| Crystal | Space group | Case | observed | Method | Remark | Volume [Å³/atom] |
|---|---|---|---|---|---|---|
| Ti2Cu | No. 139 | - | - | DFT-HSE06 | - | 15.3 |
| W4Mo3 | No. 166 | -1.2% biaxial strain in the (0001) plane | - | DFT-PBEsol | - | 15.3 |
| C41H35FeNP2 | No. 1 | - | - | r²SCAN+rVV10 | - | 9.7 |
| HfZrSn2As2 | No. 99 | - | - | DFT-r2SCAN | - | 21.6 |
| K2MoBr6 | No. 87 | - | - | r²SCAN+U+rVV10 | - | 30.5 |
| SeTe | No. 12 | -1% biaxial strain in the (001) plane | - | DFT (LDA) | doubtful: it relaxed to a cell whose proportions differ from the given one's by over 8% | 28.7 |
| FeIrCl6 | P-31c | - | - | r²SCAN+U+rVV10 | - | 22.4 |
| Cs3BO3 | No. 176 | - | - | r²SCAN+D3(BJ) | - | 28.7 |
| ferberite (FeWO4) | P2/c | - | volume 11.13 Å³/atom (diffraction) | r²SCAN+U+rVV10 | - | 11.2 |
| LaCo2As2 | I4/mmm | - | volume 17.21 Å³/atom (298 K, diffraction) | DFT-r2SCAN | - | 17.3 |
| half-Heusler NiMnSb | F-43m | +2.25% biaxial strain in the (001) plane | unstrained NiMnSb (F-43m): volume 17.29 Å³/atom (diffraction) | DFT (LDA) | - | 16.2 |
| BiCrGeO5 | No. 58 | - | - | r²SCAN+U+rVV10 | - | 11.8 |